Task: estimate the PBEsol result for Tl2PtBr5F in I4mm.
Answer: formation enthalpy -0.85 eV per atom

Task: estimate the r2SCAN+rVV10 result for BiCuTe2 in P2/m.
Answer: formation enthalpy -0.11 eV per atom
As measured, BiCuTe2 (phase not stated) has a formation enthalpy of -61.3 kJ/mol (298 K, EMF).

Task: estimate the vdW-DF2 result for In5GaP5As in P3m1.
Answer: formation enthalpy -0.24 eV per atom

Task: estimate the MACE-MPA-0 (machine-learned potential) result for CrNi2Ga in Pm-3m (remark: not the ground state).
Answer: formation enthalpy -0.08 eV per atom

Task: estimate the MS2 result for NbMn2 in P63/mmc.
Answer: formation enthalpy -0.11 eV per atom
In the lab, NbMn2 (P63/mmc) shows a formation enthalpy of -45.04 kJ/mol (C14 Laves, MgZn2-type, 298 K, drop isoperibolic calorimetry in Ni bath).

Task: estimate the r²SCAN result for Mn5Co6Ru in Cmmm.
Answer: formation enthalpy -0.11 eV per atom

Q: What does r2SCAN+SOC give for LaIrAg in Imma (remark: doubtful: it includes the strain energy of another functional's geometry)?
A: The formation enthalpy is -0.40 eV per atom.

Task: estimate the PET-MAD-S 1.6 (machine-learned potential) result for CsRb3P2F10 in Pmm2.
Answer: formation enthalpy -2.70 eV per atom

Q: What does r²SCAN give for Ti3C2H in R3m?
A: The formation enthalpy is -0.88 eV per atom.

Q: What does r²SCAN give for dicobalt triselenide in P-31c?
A: The formation enthalpy is -0.32 eV per atom.

Q: What does r2SCAN+rVV10 give for Tl3TmBi2Te6 in C2/m?
A: The formation enthalpy is -0.63 eV per atom.

Q: What does optB86b-vdW give for Mo2SiSe2S4 in P-3m1?
A: The formation enthalpy is -0.75 eV per atom.